Task: estimate the r2SCAN result for Ba₂HfTiN₄ [P4mm] (calculated at 600 K).
Answer: frequency below which heat is carried in 100 nm grains (50%) 81 cm-1 and frequency below which heat is carried in 100 nm grains (90%) 433 cm-1

Q: What does r2SCAN give for the (1 0 2) Zn₂ScTi₂TaO₁₀ surface [Pbcm]?
A: The surface ionization energy is 7.05 eV.

Task: estimate the r²SCAN+U result for Sr₄NiRuO₈ [Cmmm].
Answer: shear modulus 64.6 GPa, Young's modulus 166 GPa, Poisson ratio 0.28, density 5.63 g/cm³, hydrostatic bulk modulus 127 GPa and universal anisotropy index 0.12

Q: What does revPBE+D3 give for Rb3Sb2Br9 [P-3m1]?
A: The lattice constant a is 7.827 Å and the lattice constant c is 9.685 Å.
When it is measured, a = 7.939, c = 9.718 Å (diffraction).